Computed values

Na5H4F [R-3m, no. 166], neutral point defect V_H (site 2 of 2), 40-site supercell
functional: DFT-PBEsol
computed widest DOS gap near the Fermi level EF: 2.254 eV
computed energy separation between the highest filled and lowest empty states: 0.701 eV

lithium orthotantalate (Li3TaO4) [P2/c, no. 13], neutral point defect V_Li (site 1 of 6), 48-site supercell
functional: TASK
computed widest DOS gap near the Fermi level EF: 4.886 eV
computed energy separation between the highest filled and lowest empty states: 0.500 eV
measured: undoped Li3TaO4 (alloy, Fm-3m): band gap = 4.65 eV

ScAuO3 [Cmmm, no. 65], neutral point defect V_Sc, 30-site supercell
functional: hybrid DFT (HSE06)
remark: doubtful
computed widest DOS gap near the Fermi level EF: 0.673 eV

In3Ga5N8 [Pm], neutral Ga vacancy (site 4 of 5), 32-atom cell
functional: DD-PBE0
computed widest DOS gap near the Fermi level EF: 0.903 eV
computed energy separation between the highest filled and lowest empty states: 0.903 eV
net magnetic moment of the simulation cell (spin only): 3 μ_B
highest spin moment of any atom: 0.660 μ_B

K3WO3F3 [R3, #146], Rb-on-K substitution (site 2 of 3), sublattice concentration 1/12
functional: r²SCAN0
computed widest DOS gap near the Fermi level EF: 7.190 eV
computed energy separation between the highest filled and lowest empty states: 7.190 eV
measured: undoped K3WO3F3 (phase not stated): band gap = 4.3 eV (single crystal, inter-band transition energy)

Cd6ZnSe3Te4 [Cm], Sb substituting for Te (site 3 of 4), 12.5% Sb
functional: hybrid DFT (HSE06)
computed widest DOS gap near the Fermi level EF: 0.876 eV
computed energy separation between the highest filled and lowest empty states: 0.000 eV

InAl3P2Sb2 [R3m, no. 160]
functional: MGGAC
computed widest DOS gap near the Fermi level EF: 1.526 eV
computed energy separation between the highest filled and lowest empty states: 1.526 eV

YSc4AlN6 [Pmm2, no. 25], neutral point defect V_N (site 2 of 6), 48-site supercell
functional: hybrid DFT (HSE06)
computed widest DOS gap near the Fermi level EF: 0.972 eV
computed energy separation between the highest filled and lowest empty states: 0.000 eV